Calculated properties

With MACE-MPA-0 (machine-learned potential), we obtain for Pb₂ZrSnO₆ (P4/mmm) a volume of 14.4 Å³ per atom. With r²SCAN, we obtain for LaHfCoSi (P2₁/m) a volume of 20.6 Å³ per atom. Calculations on Tl₂O (Fd-3m) with r²SCAN yield a volume of 22.9 Å³ per atom. Experiment gives Tl2O (R-3m) a volume of 22.51 Å³/atom (diffraction). Calculations on Sc₆Ni₅Pd (Cmmm) with r²SCAN yield a volume of 16.0 Å³ per atom. Calculations on δ′-Ti₂N (I4₁/amd) with CHGNet 0.3.0 (machine-learned potential) yield a volume of 12.5 Å³ per atom. As measured, it has a volume of 12.58 Å³/atom (diffraction). Calculations on Ti₅In (P2/m) with OFR2 yield a volume of 17.5 Å³ per atom. Calculations on CS₂ (P4₂/mnm) with r2SCAN+D4 yield a volume of 27.1 Å³ per atom. Calculations on MgRuRhSb (F-43m) with r²SCAN yield a volume of 15.4 Å³ per atom.